Computed values

ZnTl2O2Cl4 (C2/m, no. 12) / HSE06 hybrid DFT / calculated band gap Eg: 2.6 eV
Ir3ScB4 (P6_3/m, no. 176) / r2SCAN meta-GGA / calculated band gap Eg: 0.0 eV
Cr2CsOS2 (Pmma, no. 51) / r2SCAN+rVV10 / calculated band gap Eg: 0.0 eV
vacancy-ordered double perovskite Rb2SnCl6 (Fm-3m), at 0.5 GPa / GW (G0W0 from PBE) / calculated band gap Eg: 5.0 eV [experiment: Rb2SnCl6 (Fm-3m) at ambient pressure: optical gap 4.42 eV (powder, diffuse reflectance)]
NiLaGe (P6_3/mmc, no. 194) / r2SCAN meta-GGA / calculated band gap Eg: 0.0 eV
BaH2 (P6_3/mmc, no. 194) / HSE06 hybrid DFT / calculated band gap Eg: 2.7 eV
NbTlO3 (Ima2, no. 46) / DD-r2SCANH with spin-orbit coupling / calculated band gap Eg: 1.9 eV
K2NiF4-type ZnK2F4 / HSE06 hybrid DFT / calculated band gap Eg: 6.8 eV
Zn2MgO3 (I4/mmm, no. 139), [001] axis strained uniaxially by -0.75% / DFT-LDA / calculated band gap Eg: 1.8 eV [experiment: Zn2MgO3 (alloy, P63mc): band gap 3.99 eV (film, optical transmission)]
AuK5O2I2 (Pbam, no. 55) / HSE06 hybrid DFT / calculated band gap Eg: 3.5 eV
BaTe (Pm-3m, no. 221) / HSE06 hybrid DFT / calculated band gap Eg: 1.4 eV
LiNi2FeO4 (P2/c) / HSE06 hybrid DFT / calculated band gap Eg: 3.2 eV
zincblende AlSb, [111] axis strained uniaxially by +1.5% / HSE06@PBE / calculated band gap Eg: 1.7 eV [experiment: unstrained AlSb (zincblende, F-43m): band gap 1.63 eV]
BaKSb (P6_3/mmc, no. 194) / optB86b-vdW / calculated band gap Eg: 0.3 eV
LiSiF5 (C2/c, no. 15) / r2SCAN+rVV10 / calculated band gap Eg: 8.6 eV
IrNb (Pmma, no. 51), in the unit cell of WIr / GGA-PBE / calculated band gap Eg: 0.0 eV [experiment: unstrained IrNb (phase not stated): band gap 0 eV (a metal, no gap)]
ZnI2O6 (P2_1, no. 4) / G0W0 with spin-orbit coupling / calculated band gap Eg: 5.4 eV [experiment: band gap 3.9 eV (powder, optical absorption edge)]
SnIrTiLi (F-43m, no. 216), start: r²SCAN / GW (G0W0 from r2SCAN) / calculated band gap Eg: 1.4 eV
PtNdSb (P6_3mc, no. 186) / r2SCAN+rVV10 (remark: 4f levels left out) / calculated band gap Eg: 0.0 eV
Tl2Hg4PdRh3 (I4/mcm, no. 140) / HSE06 hybrid DFT / calculated band gap Eg: 0.0 eV
InCaBrCl2 (Cmcm, no. 63) / HSE06 hybrid DFT / calculated band gap Eg: 4.0 eV
CdAs2O6 (P-31m, no. 162), [0001] axis strained uniaxially by +0.75% / HSE06@PBE / calculated band gap Eg: 3.9 eV
TiBaF5 (Imma, no. 74) / r2SCAN meta-GGA / calculated band gap Eg: 0.9 eV
K4TiSe4 (P-421c) / GGA-PBE / calculated band gap Eg: 2.1 eV
Hf2ZrC3 (P-3m1), (10-10) surface, 8.5 Å film / GGA-PBE / calculated band gap Eg: 0.0 eV
Pd2KSe3 (P-3m1, no. 164) / HSE06 hybrid DFT / calculated band gap Eg: 1.2 eV
Sr2As2O3Se2 (Fdd2, no. 43) / HSE06 hybrid DFT / calculated band gap Eg: 3.0 eV
BiI3 (Cmcm, no. 63) / HSE06 hybrid DFT / calculated band gap Eg: 2.6 eV [experiment: BiI3 (hexagonal, R-3): band gap 1.73 eV (298 K)]
GaCaSiH (P3m1, no. 156), +3% (0001) biaxial strain, out-of-plane dimension fixed / HSE06 hybrid DFT / calculated band gap Eg: 0.6 eV
BiCdLi (F-43m, no. 216) / HSE06 hybrid DFT / calculated band gap Eg: 0.0 eV
Zn3Co2Sc (Cmmm, no. 65) / r2SCAN meta-GGA / calculated band gap Eg: 0.0 eV
Ti2(CN2)N2 (P-3m1) / HSE06 hybrid DFT / calculated band gap Eg: 1.8 eV